Computed values

Task: estimate the PET-MAD, harmonic, on a structure that the potential relaxed and DFT didn't result for PdSnGe [P3m1].
Answer: ratio of the lowest phonon gap's upper edge to its lower (1 if there is no gap) by a learned potential 1, zero-point energy by a learned potential 26.6 meV per atom and vibrational entropy at 298 K by a learned potential 112.8 J/(mol K)

Task: estimate the r2SCAN result for cubic BaPdGe [P2_13].
Answer: energy above hull 0.0 meV/atom, cohesive energy 4.16 eV/atom, states at Fermi level 0.22 per eV per atom, unenhanced Sommerfeld coefficient 1.59 mJ/(mol K²) and density 6.66 g/cm³

Task: estimate the r²SCAN, quasi-harmonic to first order, at constant pressure, with the electrons' part, if any result for MgCo2O4 [R3m].
Answer: heat capacity at constant pressure at 300 K by r2SCAN 128.1 J/(mol K)

Q: What does r²SCAN, harmonic, at constant volume give for orthorhombic Sc4Si3Se [Cmcm]?
A: The harmonic heat capacity at 298 K by r2SCAN is 177.6 J/(mol K).

Task: estimate the r2SCAN result for trigonal Hf4Al2CN [P-3m1].
Answer: energy above hull 56 meV/atom, cohesive energy 6.60 eV/atom, states at Fermi level 0.37 per eV per atom, unenhanced Sommerfeld coefficient 6.96 mJ/(mol K²), density 10.26 g/cm³ and formation energy with spin-orbit coupling -0.969 eV/atom

Experiment gives ZrSi2 (orthorhombic, Cmcm) a density of 4880 kg/m³, or 4.88 g/cm³.
Task: estimate the r2SCAN result for orthorhombic ZrSi2 [Pnma].
Answer: energy above hull 64 meV/atom, cohesive energy 5.60 eV/atom, states at Fermi level 0.13 per eV per atom, unenhanced Sommerfeld coefficient 0.93 mJ/(mol K²) and density 4.80 g/cm³

Q: What does r2SCAN give for tetragonal La2CuGa4Al3 [P-4m2]?
A: The energy above hull is 57 meV/atom, the cohesive energy is 3.92 eV/atom, the states at Fermi level is 0.23 per eV per atom, the unenhanced Sommerfeld coefficient is 5.3 mJ/(mol K²) and the density is 5.85 g/cm³.

Q: What does r²SCAN, harmonic give for rhombohedral Zn3InGaO6 [R3m]?
A: The vibrational entropy at 298 K by r2SCAN is 223 J/(mol K), the highest phonon at Γ without the LO shift by r2SCAN is 638 cm⁻¹, the most imaginary phonon (negative, or 0 if there is none) by r2SCAN is 0 cm⁻¹, the lowest optical phonon at Γ (negative if imaginary) by r2SCAN is 54 cm⁻¹, the mean phonon frequency by r2SCAN is 335 cm⁻¹ and the zero-point energy by r2SCAN is 62.4 meV per atom.

Task: estimate the a learned potential, harmonic, at constant volume, without any electrons' part, on a structure that the potential relaxed and DFT didn't result for orthorhombic HfTaWB4 [Imm2].
Answer: harmonic heat capacity at 298 K by a learned potential 122.5 J/(mol K)

Q: What does r2SCAN give for orthorhombic Th2CoNiSi4 [Amm2]?
A: The energy above hull is 0.0 meV/atom, the cohesive energy is 5.82 eV/atom, the states at Fermi level is 0.29 per eV per atom, the unenhanced Sommerfeld coefficient is 5.44 mJ/(mol K²), the density is 8.35 g/cm³ and the formation energy with spin-orbit coupling is -0.830 eV/atom.

Q: What does r2SCAN give for hexagonal Gd5Si3C [P6_3/mcm]?
A: The energy above hull is 80 meV/atom, the cohesive energy is 5.26 eV/atom, the states at Fermi level is 0.61 per eV per atom, the unenhanced Sommerfeld coefficient is 12.96 mJ/(mol K²) and the density is 7.11 g/cm³.

Q: What does PBEsol+DMFT give for tetragonal AuCu2GaS4 [I-42m] (+2% biaxial strain parallel to (001))?
A: The electronic heat capacity coefficient γ is 13.592 mJ/(mol K²).

Q: What does r2SCAN give for tetragonal TiNiCu [I4mm]?
A: The energy above hull is 0.0 meV/atom, the cohesive energy is 4.72 eV/atom, the states at Fermi level is 0.43 per eV per atom, the unenhanced Sommerfeld coefficient is 3.03 mJ/(mol K²) and the density is 7.46 g/cm³.

Task: estimate the PBEsol+DMFT result for tetragonal V2Fe3Al [P4/mmm].
Answer: electronic heat capacity coefficient γ 28.848 mJ/(mol K²)

Q: What does r2SCAN give for tetragonal FeRuAl2 [P4/mmm]?
A: The energy above hull is 109 meV/atom, the cohesive energy is 5.01 eV/atom, the states at Fermi level is 0.46 per eV per atom, the unenhanced Sommerfeld coefficient is 4.36 mJ/(mol K²) and the density is 6.79 g/cm³.

Measurements on NiBi3 (Pnma) find a band gap of 0 eV (a metal, no gap) and a Sommerfeld coefficient of 11.08 mJ/(mol K²) (from the low-temperature heat capacity, on a polycrystal).
Q: What does PBEsol+DMFT at 600 K with a fixed double counting, paramagnetic give for orthorhombic NiBi3 [Pnma]?
A: The paramagnet's gap by DMFT is 0.0 eV, the mass enhancement by DMFT is 1.10, the electronic heat capacity coefficient γ by DMFT, per formula unit is 5.4 mJ/(mol K²), the largest instantaneous local moment along one axis by DMFT is 0.95 μB and the paramagnet's largest lasting local moment along one axis by DMFT is 0.04 μB.

Task: estimate the r2SCAN result for monoclinic Sr3Rh2Sn4 [C2/m].
Answer: energy above hull 39 meV/atom, cohesive energy 3.95 eV/atom, states at Fermi level 0.56 per eV per atom, unenhanced Sommerfeld coefficient 11.88 mJ/(mol K²), density 6.37 g/cm³ and formation energy with spin-orbit coupling -0.692 eV/atom

Task: estimate the r²SCAN, harmonic result for rhombohedral Fe4CoAl2 [R-3m].
Answer: vibrational entropy at 298 K by r2SCAN 172.9 J/(mol K), highest phonon at Γ without the LO shift by r2SCAN 345 cm⁻¹, most imaginary phonon (negative, or 0 if there is none) by r2SCAN 0 cm⁻¹, lowest optical phonon at Γ (negative if imaginary) by r2SCAN 167 cm⁻¹, mean phonon frequency by r2SCAN 236 cm⁻¹ and zero-point energy by r2SCAN 43.9 meV per atom

Q: What does r2SCAN give for monoclinic WSb2S [C2/m]?
A: The energy above hull is 54 meV/atom, the cohesive energy is 4.29 eV/atom, the states at Fermi level is 0.15 per eV per atom, the unenhanced Sommerfeld coefficient is 1.44 mJ/(mol K²), the density is 7.84 g/cm³ and the formation energy with spin-orbit coupling is -0.271 eV/atom.

Q: What does PBEsol+DMFT give for tetragonal Pt4CoNi [P4/nmm]?
A: The electronic heat capacity coefficient γ is 70.38 mJ/(mol K²).

Q: What does PBEsol+DMFT give for TiFe3Al2 [P4/mmm] (-3.6% biaxial strain in the (001) plane)?
A: The electronic heat capacity coefficient γ is 30.666 mJ/(mol K²).

Q: What does PBEsol+DMFT give for monoclinic BaCaNi [P2_1/m]?
A: The electronic heat capacity coefficient γ is 4.206 mJ/(mol K²).

Q: What does r2SCAN give for tetragonal FeNi5Pt2 [I4/mmm]?
A: The energy above hull is 65 meV/atom, the cohesive energy is 5.01 eV/atom, the states at Fermi level is 0.80 per eV per atom, the unenhanced Sommerfeld coefficient is 15.12 mJ/(mol K²), the density is 12.73 g/cm³ and the formation energy with spin-orbit coupling is -0.097 eV/atom.

Task: estimate the r2SCAN result for Zr3RhAu2Al3 [P-62m].
Answer: energy above hull 0.0 meV/atom, cohesive energy 5.29 eV/atom, states at Fermi level 0.44 per eV per atom, unenhanced Sommerfeld coefficient 9.45 mJ/(mol K²), density 8.69 g/cm³ and formation energy with spin-orbit coupling -0.859 eV/atom